Calculated properties

According to PBEsol, BeH2 in P42/mnm, tetragonal (remark: without LO-TO splitting) has a highest Γ-point phonon frequency of 1747 1/cm.
At the PET-MAD-S 1.6 (machine-learned potential) level, WTa3C2 in P3m1, trigonal (remark: without LO-TO splitting) shows a highest Γ-point phonon frequency of 644 1/cm.
At the PBEsol level, ZnHgSeTe in Pmm2, orthorhombic (remark: without LO-TO splitting) shows a highest Γ-point phonon frequency of 185 1/cm.
At the PBEsol level, Hg2ZnSe3 in P3m1 (remark: without LO-TO splitting) shows a highest Γ-point phonon frequency of 213 1/cm.
According to r2SCAN+rVV10, PdBeLiBr5 in Pm, monoclinic (remark: without LO-TO splitting) has a highest Γ-point phonon frequency of 540 1/cm.
According to PBEsol, Zn5Ca in P6/mmm, hexagonal (remark: without LO-TO splitting) has a highest Γ-point phonon frequency of 240 1/cm.
According to PBEsol, RuIrAgMo in P3m1 (remark: without LO-TO splitting) has a highest Γ-point phonon frequency of 262 1/cm.
According to r2SCAN+rVV10, Na3AuS2 in R-3c (remark: without LO-TO splitting) has a highest Γ-point phonon frequency of 366 1/cm.
At the PBEsol level, diamond-cubic Ge (external pressure of 3 GPa) (remark: without LO-TO splitting) shows a highest Γ-point phonon frequency of 300 1/cm. As measured, Ge (diamond type, Fd-3m) at ambient pressure has a highest zone-centre phonon of 301 cm⁻¹ (Raman scattering).
At the PBE level, NbAlO4 in Cmmm, orthorhombic (+2% equibiaxial strain in (001)) (remark: without LO-TO splitting) shows a highest Γ-point phonon frequency of 757 1/cm.
According to r2SCAN+rVV10, MgSiF6 in Imma, orthorhombic (remark: without LO-TO splitting) has a highest Γ-point phonon frequency of 832 1/cm.
At the CHGNet 0.3.0 (machine-learned potential) level, 2H-Ag (uniaxial strain ∥ [1-100]: +2%) (remark: without LO-TO splitting) shows a highest Γ-point phonon frequency of 120 1/cm.
According to r²SCAN, α-NaSbS2 (remark: without LO-TO splitting) has a highest Γ-point phonon frequency of 317 1/cm.
According to r2SCAN+rVV10, Ca3AsN in P63/mmc, hexagonal (remark: without LO-TO splitting) has a highest Γ-point phonon frequency of 647 1/cm.
At the PBE level, NbNaS3 in R3c, rhombohedral (remark: without LO-TO splitting) shows a highest Γ-point phonon frequency of 447 1/cm.
At the PBEsol level, zincite (ZnO) (remark: without LO-TO splitting) shows a highest Γ-point phonon frequency of 535 1/cm. Experimentally, ZnO (P63mc) has a highest zone-centre phonon of 552 cm⁻¹ (the silent B1 mode, at 10 K, by inelastic neutron scattering, on a single crystal).
According to PET-OMAD-S (machine-learned potential), W2Mo in I4/mmm, tetragonal (remark: without LO-TO splitting) has a highest Γ-point phonon frequency of 248 1/cm.
At the rigid-ion Morse (force field) level, Sc2O3 in R-3c, rhombohedral (uniaxial [1-100] strain of -3%, laterally clamped) (remark: without LO-TO splitting) shows a highest Γ-point phonon frequency of 800 1/cm. Experimentally, unstrained Sc2O3 (Ia-3) has a highest zone-centre phonon of 669 cm⁻¹ (powder, Raman).
According to LDA, AlWMoNi in F-43m (remark: without LO-TO splitting) has a highest Γ-point phonon frequency of 318 1/cm.
At the PBEsol level, rock-salt ScSb in Fm-3m (at 3 GPa) (remark: without LO-TO splitting) shows a highest Γ-point phonon frequency of 237 1/cm.
According to PBEsol, PtCuAl2 in P-6m2 (remark: without LO-TO splitting) has a highest Γ-point phonon frequency of 343 1/cm.
According to r2SCAN+rVV10, MoSe2 in P31m, trigonal (remark: without LO-TO splitting) has a highest Γ-point phonon frequency of 350 1/cm. In the lab, MoSe2 (2H, P63/mmc) shows a highest zone-centre phonon of 353 cm⁻¹ (few layers, film, 2 layers, 300 K, confocal Raman).
At the r²SCAN level, Nb2Ta in Fd-3m, cubic (in the unit cell of TaV2) (remark: without LO-TO splitting) shows a highest Γ-point phonon frequency of 479 1/cm.
At the PBEsol level, galena (PbS) in Fm-3m (remark: without LO-TO splitting) shows a highest Γ-point phonon frequency of 75 1/cm. As measured, it has a highest zone-centre phonon of 65.04 cm⁻¹ (300 K, zone-centre TO phonon).